DFT results

* AgAl4Zn7(01-12) surface in P-3m1: r2SCAN WF 4.26 eV
* Cu4Sn2Sr in I4/mcm, -1.2% isotropic strain within the (001) plane: HSE06 electronic density of states near the Fermi level (within about 0.4 eV) 0.230 states/eV per atom, strain energy per atom 1.905 meV atom⁻¹, average in-plane normal stress (+ tensile, − compressive) -1.391 GPa
* La4IrO7 in C2/m: r2SCAN density 7.66 g cm⁻³, decomposition energy (negative if stable) 60 meV atom⁻¹, cohesive energy 6.71 eV per atom, total density of states (TDOS) at EF 0.17 per eV per atom
* rhombohedral FLaO, Hf_La, at the chemical potential limit most favorable to the defect: r2SCAN with HSE06 band edges defect formation energy ΔHD,q (q = +1, EF = EV) -3.32 eV
* F5LiW in C2/c: r2SCAN+U average tungsten spin moment with its induced spin polarisation included 2 μ_B
* InLa2Pd2 in P4/mbm: r2SCAN G 27.6 GPa, Young's modulus (Y) 73.7 GPa, Poisson ratio 0.34, density 8.09 g cm⁻³, K 75.2 GPa, A^U 0.35; vs lab value: bulk modulus 48 GPa (linear compressibilities under hydrostatic pressure)
* C7H11CuI2N2 in C2/m: HSE06 calculated E_gap 2.67 eV
* α-quartz O2Si: rSCAN (remark: doubtful: it includes the strain energy of another functional's geometry) relative energy E_rel (reference: P3121 structure) -0.01 meV atom⁻¹
* amorphous Ti0.36Ta0.26Y0.2Zr0.18O2.03: r2SCAN+rVV10 (remark: a learned potential made the glass; this method failed its lab check; its conductivities tend to be low) 600 K thermal conductivity by the Allen-Feldman (AF) method 1.10 W/mK
* In4PtYb in Cmcm: r2SCAN mean Bader basin volume V_Bader of Yb 18.3 Å3, mean Bader basin volume V_Bader of Pt 25.4 Å3, mean Bader basin volume V_Bader of In 23.9 Å3
* Ca4O5Sr(31-2) surface in C2/m, Ca4O5Sr-terminated, with Ca4O5Sr beneath: r2SCAN specific surface energy 0.73 J/m^2
* Co3PtSc2 in P63/mmc: r2SCAN magnitude of the Sc spin magnetic moment with spin-orbit coupling 0.34 μ_B, magnitude of the Co spin magnetic moment with spin-orbit coupling 1.69 μ_B, net spin magnetic moment including spin–orbit interaction 3.60 μB per formula unit
* V2Ru5SiB2 in P4/mbm: r2SCAN electric field gradient Vzz at V 3.56 ×10²¹ V/m², ηQ(V) 0.52, absolute value of the nuclear quadrupole coupling constant of vanadium 4.48 MHz, highest pure quadrupole resonance frequency of vanadium 0.933 MHz, electric field gradient Vzz at Si 2.48 ×10²¹ V/m², ηQ(Si) 0.00
* orthorhombic O3Sb2 in Pccn, Cu_i, at the chemical potential limit most favorable to the defect: r2SCAN with HSE06 band edges defect formation energy ΔHD,q (q = 0, EF = EV) 2.54 eV, defect formation energy ΔHD,q (q = -1, EF = EV) 4.82 eV
* As4BeCdGe2 in I-4, p-type conduction: HSE06 with spin–orbit coupling thermoelectric power at 600 K and a carrier density of 1e+18 cm⁻³ 532 μV/K, thermoelectric power at 600 K and a carrier density of 1e+19 cm⁻³ 341 μV/K, thermoelectric power at 600 K and a carrier density of 1e+20 cm⁻³ 181 μV/K, thermoelectric power at 600 K and a carrier density of 1e+21 cm⁻³ 78 μV/K
* Au6BaGe4 in P1: r2SCAN electron occupation of the 5p subshell per barium atom 6.0, DOS-weighted average of E − EF over occupied Ba 5p states -13.92 eV, electron occupation of the 5d subshell per gold atom 9.6, DOS-weighted average of E − EF over occupied Au 5d states -4.92 eV, electron occupation of the 4s subshell per germanium atom 1.7, DOS-weighted average of E − EF over occupied Ge 4s states -8.53 eV